First-principles data

When CCdFO3Rb in P-6m2 is calculated with HSE, the high-frequency dielectric constant ε∞ is 2.61, the RI is 1.61, the birefringence magnitude is 0.132, the below-gap reflectance is 0.055 and the clamped-ion polarisability is 8.51 Å³ per formula unit.

We ran HSE on CsDyS2 in R-3m and found that its high-frequency dielectric constant ε∞ is 4.52, its RI is 2.13, its birefringence magnitude is 0.112, its below-gap reflectance is 0.130 and its clamped-ion polarisability is 14.7 Å³ per formula unit.

When F4FeMg in Cmmm is calculated with r²SCAN+U and HSE06, the high-frequency dielectric constant ε∞ is 2.13, the ε_ionic is 3.90, the RI is 1.46, the birefringence magnitude is 0.029, the below-gap reflectance is 0.035 and the clamped-ion polarisability is 4.54 Å³ per formula unit.

We ran HSE on NaO5TeV in P21/c and found that its high-frequency dielectric constant ε∞ is 3.71, its RI is 1.93, its birefringence magnitude is 0.178, its below-gap reflectance is 0.100 and its clamped-ion polarisability is 12.5 Å³ per formula unit.

When Dy4O8RaSr in Pmc21 is calculated with PBE0, the high-frequency dielectric constant ε∞ is 3.79, the lowest zone-centre optical mode frequency is 46 cm^-1 and the max. Gamma-point phonon frequency (incl. LO/TO splitting) is 640 cm^-1.

We ran HSE on Ba2Cu2VF12 in P-1 and found that its high-frequency dielectric constant ε∞ is 2.52, its RI is 1.59, its birefringence magnitude is 0.029, its below-gap reflectance is 0.051 and its clamped-ion polarisability is 18.4 Å³ per formula unit.

When BaCaO9P2V in P21/c is calculated with HSE, the high-frequency dielectric constant ε∞ is 2.98, the RI is 1.73, the birefringence magnitude is 0.024, the below-gap reflectance is 0.071 and the clamped-ion polarisability is 17.3 Å³ per formula unit.

When Hg2MgSSe2 in Cmc21 is calculated with HSE, the high-frequency dielectric constant ε∞ is 6.59, the RI is 2.57, the birefringence magnitude is 0.015, the below-gap reflectance is 0.193 and the clamped-ion polarisability is 24.9 Å³ per formula unit.

When AsPSb2Sr6 in P21/c is calculated with r²SCAN and r²SCAN+rVV10, the high-frequency dielectric constant ε∞ is 7.19, the ε_ionic is 10.9, the RI is 2.68, the birefringence magnitude is 0.064, the below-gap reflectance is 0.209 and the clamped-ion polarisability is 59.1 Å³ per formula unit.

We ran PBE0 on double perovskite NbO6Sr2Yb and found that its high-frequency dielectric constant ε∞ is 4.03.

When O9Pb3Ti2Zr in Cm is calculated with HSE, the high-frequency dielectric constant ε∞ is 5.55, the RI is 2.36, the birefringence magnitude is 0.052, the below-gap reflectance is 0.163 and the clamped-ion polarisability is 29.1 Å³ per formula unit.

When AgCaF6La in P3 is calculated with r²SCAN, the high-frequency dielectric constant ε∞ is 2.69, the RI is 1.64, the birefringence magnitude is 0.008, the below-gap reflectance is 0.059, the clamped-ion polarisability is 10.7 Å³ per formula unit and the highest polar LO phonon frequency is 426 cm^-1.

We ran r²SCAN+U and HSE06 on F4MgMn in P21/c and found that its high-frequency dielectric constant ε∞ is 2.10, its ε_ionic is 4.38, its RI is 1.45, its birefringence magnitude is 0.024, its below-gap reflectance is 0.034 and its clamped-ion polarisability is 4.61 Å³ per formula unit. When F4MgMn (phase not stated) is measured, the refractive index is 1.42 (at 589 nm, middle principal value).

When chalcopyrite CdSiAs2 in I-42d is calculated with r²SCAN, the high-frequency dielectric constant ε∞ is 11.4, the ε_ionic is 2.48, the RI is 3.38, the birefringence magnitude is 0.014, the below-gap reflectance is 0.295 and the clamped-ion polarisability is 17.8 Å³ per formula unit. Measurements on it find an electronic permittivity of 11.6 (in the basal plane).

When CrGaMoO6 in P42nm is calculated with HSE, the high-frequency dielectric constant ε∞ is 5.91, the RI is 2.43, the birefringence magnitude is 0.123, the below-gap reflectance is 0.174 and the clamped-ion polarisability is 13.8 Å³ per formula unit.

When C2H3KN8O2 in P-1 is calculated with HSE, the high-frequency dielectric constant ε∞ is 2.79, the RI is 1.67, the birefringence magnitude is 0.465, the below-gap reflectance is 0.063 and the clamped-ion polarisability is 15.1 Å³ per formula unit.

When O14SnTi3Y4 in R-3m is calculated with r²SCAN (remark: has imaginary modes), the high-frequency dielectric constant ε∞ is 4.96, the RI is 2.23, the birefringence magnitude is 0.068, the below-gap reflectance is 0.145, the clamped-ion polarisability is 35.8 Å³ per formula unit and the highest polar LO phonon frequency is 732 cm^-1.

When Ca2O8Ru3 in C2/m is calculated with r²SCAN and HSE06, the high-frequency dielectric constant ε∞ is 5.38, the ε_ionic is 9.06, the RI is 2.32, the birefringence magnitude is 0.680, the below-gap reflectance is 0.158 and the clamped-ion polarisability is 23.6 Å³ per formula unit.

When 2H-S2Sn in P-3m1 (r2SCAN+rVV10 optimized structure) is calculated with r²SCAN+rVV10 with independent particles and HSE06's gap, the high-frequency dielectric constant ε∞ is 6.98. Measurements on it find an electronic permittivity of 7.6 (in the basal plane).

When CrF6In3 in R-3 is calculated with r²SCAN+U and HSE06, the high-frequency dielectric constant ε∞ is 5.11, the ε_ionic is 24.8, the RI is 2.26, the birefringence magnitude is 0.276, the below-gap reflectance is 0.149 and the clamped-ion polarisability is 22.7 Å³ per formula unit.

We ran HSE on CaO8P2Sr2 in R-3m and found that its high-frequency dielectric constant ε∞ is 2.90, its RI is 1.70, its birefringence magnitude is 0.015, its below-gap reflectance is 0.068 and its clamped-ion polarisability is 14.9 Å³ per formula unit.

We ran r²SCAN+U and HSE06 on Co3O7P in R3m (remark: has imaginary modes) and found that its high-frequency dielectric constant ε∞ is 5.09, its RI is 2.26, its birefringence magnitude is 0.227, its below-gap reflectance is 0.149, its clamped-ion polarisability is 16.9 Å³ per formula unit and its highest polar LO phonon frequency is 1158 cm^-1.

When B1 OZn is calculated with HSE, the high-frequency dielectric constant ε∞ is 4.40, the RI is 2.10, the birefringence magnitude is 0.000, the below-gap reflectance is 0.126 and the clamped-ion polarisability is 2.46 Å³ per formula unit. As measured, OZn (wurtzite, P63mc) has an electronic permittivity of 3.7 (298 K). As measured, OZn (zincite, P63mc) has a refractive index of 2 and a size of the birefringence of 0.016 (at 589 nm, uniaxial positive).

We ran HSE on AgMgP in F-43m and found that its high-frequency dielectric constant ε∞ is 10.8, its RI is 3.28, its birefringence magnitude is 0.000, its below-gap reflectance is 0.284 and its clamped-ion polarisability is 10.4 Å³ per formula unit.